DFT results

Sc4ZrCu5 in P4/mmm; MACE-MPA-0 (machine-learned potential); formation enthalpy: -0.2 eV atom⁻¹
Ga5 Ni6 Zn1 in No. 65; r2SCAN; formation enthalpy: -0.4 eV atom⁻¹
Ag1 Ca1 I1 Se1 in No. 166; SevenNet-0+D3(BJ) (machine-learned potential); formation enthalpy: -1.3 eV atom⁻¹
Ba2 Pd1 Pt1 S12 in No. 2; r2SCAN-L (remark: doubtful: it includes the strain energy of another functional's geometry); formation enthalpy: -0.7 eV atom⁻¹
B12 Ba2 H12 in No. 202; r2SCAN; formation enthalpy: -0.3 eV atom⁻¹
orthorhombic SrCeO3; r2SCAN; formation enthalpy: -3.4 eV atom⁻¹; vs experiment: formation enthalpy = -1687 kJ/mol (298.15 K, solution calorimetry in HCl + KI)
Fe1 O6 Se2 in No. 14; r2SCAN+U; formation enthalpy: -1.0 eV atom⁻¹
Cd1 I6 Tl4 in No. 128; r2SCAN+rVV10; formation enthalpy: -0.7 eV atom⁻¹
Ca2 Cd1 I2 O2 in No. 12; PBEsol; formation enthalpy: -2.0 eV atom⁻¹
Cs8 Ir3 O8 in No. 12; r2SCAN+rVV10; formation enthalpy: -1.2 eV atom⁻¹
O4 Pd2 Sc1 in No. 88; r2SCAN; formation enthalpy: -1.7 eV atom⁻¹
Ac2 In1 Te1 in No. 225; r2SCAN; formation enthalpy: -0.9 eV atom⁻¹
Cu2 Hg1 Ru1 Se4 in No. 4; r2SCAN+rVV10; formation enthalpy: -0.3 eV atom⁻¹
Cs1 F2 Fe1 H1 O4 P1 in No. 20; r2SCAN+U; formation enthalpy: -2.4 eV atom⁻¹
Pb1 S1 Se2 Te1 Zn3 in No. 8; LDA; formation enthalpy: -0.5 eV atom⁻¹
S1 Se3 Zn4 in No. 156; PET-OMat-S (machine-learned potential); formation enthalpy: -0.7 eV atom⁻¹